Simulation summary

According to r²SCAN, the (10-10) surface of WFe in P63/mmc has a vacuum work function of 4.45 eV.
Experimentally, MgB2 (P6/mmm) has a volume of 9.68 Å³/atom (diffraction). At the r2SCAN0 level, hexagonal magnesium diboride shows an average volume per atom of 9.5 A^3/atom.
According to r²SCAN, orthorhombic BaRh₂Zn₃ in Cmcm, #63 has a compression modulus of 85 GPa.
According to GGA-PBEsol, orthorhombic Sc₃P in Pnma, #62 has an electronic density of states near the Fermi level (within about 0.4 eV) of 1.092 states/eV per atom.
According to r²SCAN, cubic Y₂Rh₆SiB in Fm3̄m, #225 has an yttrium 4d density of states at the Fermi energy per eV per yttrium atom of 0.043, a rhodium 4d density of states at the Fermi energy per eV per rhodium atom of 1.14, a silicon 3p density of states at the Fermi energy per eV per silicon atom of 0.016 and a boron 2p density of states at the Fermi energy per eV per boron atom of 0.018.
At the r2SCAN+U shifted to the HSE06 gap level, tetragonal Ca₃Mn₂Si₃O₁₂ in I4₁/a, #88 shows a refractive index perpendicular to the c axis at 589 nm of 1.89 and a refractive index along the c axis at 589 nm of 1.88.
At the r2SCAN+rVV10 level, MgInNpCl6 in P-31c shows a formation energy of -2.00 eV atom⁻¹.
At the r²SCAN level, the (112̄4) face of hexagonal Sc₂B₂S in P6̄m2, #187 shows a surface formation energy of 1.58 J/m².